Calculations on cubic BiSc₄Sb₃ (Pm3̄m) with PET-OMAD-S (machine-learned potential) yield a volume of 24.8 Å³/atom.
With rigid-ion Morse (force field), we obtain for tetragonal zirconium(IV) oxide (+2% isotropic strain within the (110) plane) (remark: doubtful) a volume of 11.4 Å³/atom. In experiments on unstrained ZrO2 (P42/nmc), the volume is 11.13 Å³/atom (diffraction).
With DFT (r2SCAN), we obtain for hexagonal In₃BO₃ (P6₃/m) a volume of 16.0 Å³/atom.
With GFN1-xTB (tight binding), we obtain for zinc-blende aluminium arsenide (+2.25% [111] uniaxial strain) a volume of 21.9 Å³/atom. Measurements on unstrained AlAs (F-43m) find a volume of 22.67 Å³/atom (diffraction).